Computed values

We ran DFT-r2SCAN on Ta2VPt [Ama2] and found that its resistivity times mean free path along worst axis is 23.8 ×10⁻¹⁶ Ω m².
We ran r2SCAN+rVV10 shifted to the HSE06 gap on PbZnBr4 [I4_1/amd, tetragonal] and found that its refractive index at long wavelengths is 2.07, its electronic permittivity is 4.31, its refractive index at 589 nm is 2.17, its birefringence at long wavelengths is 0.013, its birefringence at 589 nm is 0.003 and its Abbe number is 15.
We ran DFT-HSE06 on RbK2AlP2 [Ibam, orthorhombic] and found that its calculated least direct gap is 1.39 eV and its calculated band gap with spin-orbit coupling is 1.39 eV.
When RuAl2 [Fddd] (+0.5% biaxial strain in the (100) plane) is calculated with WC (remark: doubtful: the gap is so narrow that the bands may be crossed or inverted), the calculated band gap is 0.05 eV. In experiments on unstrained RuAl2 (Fddd), the band gap is 0.3 eV (polycrystal, 95% dense, Arrhenius fit of resistivity above 500 K).
We ran DFT-PBEsol on Li2PtAl3O6 [R-3m, rhombohedral] and found that its density is 6.07 g/cm³ and its states at Fermi level is 0.05 per eV per atom.
We ran DFT-PBEsol on Hf4CuZn [P4/mmm] and found that its bulk modulus is 123 GPa.
When CdHgMg3Se5 [Cm, monoclinic] is calculated with DFT-PBEsol, the median energy of the optical transitions is 5.005 eV.
When CsZnBi [P4/nmm, tetragonal] is calculated with r2SCAN+rVV10, the volume is 34.6 Å³/atom.
When RaSr2Y6O12 [P-6, hexagonal] is calculated with DFT-HSE06, the calculated band gap is 4.49 eV.
We ran DFT-r2SCAN on La3CuSiS7 [P6_3, hexagonal] and found that its mean on site force constant (La) is 116 N/m, its mean on site force constant (Cu) is 99 N/m, its mean on site force constant (Si) is 305 N/m and its mean on site force constant (S) is 128 N/m.
We ran DFT-r2SCAN on LaTiNi2Ge2 [P-3m1] and found that its bulk modulus is 121 GPa.
We ran DFT-r2SCAN on quartz-type boron arsenate (300 K) and found that its cubic forces at classical thermal displacements percent of harmonic is 14, its four phonon percent of heat carrying phonons scattering is 15 and its tunnelling percent of conductivity is 3.